Formula & Space group & Case & Theory & Average volume per atom [Å³ per atom] & measured \\
\hline
Ruddlesden-Popper F$_{7}$K$_{3}$Ni$_{2}$ & - & - & DFT (r2SCAN) & 14.0 & - \\
La3Cd5In & P-62m & - & DFT (PBEsol) & 25.7 & - \\
N$_{2}$VZr & R$\bar{3}$m, no. 166 & - & DFT-LDA & 9.9 & - \\
ordered GaSe$_{0.5}$S$_{0.5}$ & P6$_{3}$mc, no. 186 & - & DFT (r2SCAN) & 24.1 & - \\
InP & - & +1.5% biaxial strain in the (001) plane & DFT (PBEsol) & 25.7 & unstrained InP (F-43m): volume 25.41 Å³/atom (diffraction) \\
BBaIr & Cmce, no. 64 & - & DFT (r2SCAN) & 20.7 & - \\
α-BrHfN & - & - & HSEsol & 21.8 & volume 21.12 Å³/atom (diffraction) \\
CsBiSe2 & P21/c & - & r2SCAN+rVV10 & 36.5 & - \\
alpha-Al$_{4}$C$_{4}$Si & - & - & DFT (PBE) & 11.4 & volume 11.20 Å³/atom (298 K, diffraction) \\
SiGe & Pmma & -1.5% biaxial strain in the (001) plane & DFT (PBE) & 21.7 & - \\
C$_{2}$MgSc$_{2}$ & P$\bar{6}$m2, no. 187 & - & DFT-LDA & 14.9 & - \\
CsSrBr3 & Pnma & - & r2SCAN+rVV10 & 39.8 & - \\
α-Ca & - & at 1.5 GPa & DFT (PBEsol) & 37.7 & Ca (Fm-3m) at ambient pressure: volume 43.63 Å³/atom (299 K, diffraction) \\
YZr3N4 & Pm-3m & - & DFT (r2SCAN) & 12.6 & - \\
CdFe$_{3}$S$_{4}$ & P$\bar{4}$3m, no. 215 & - & DFT (r2SCAN) & 20.7 & - \\
F$_{2}$HgK$_{4}$O$_{2}$ & I4/mmm, no. 139 & - & r2SCANh & 20.0 & - \\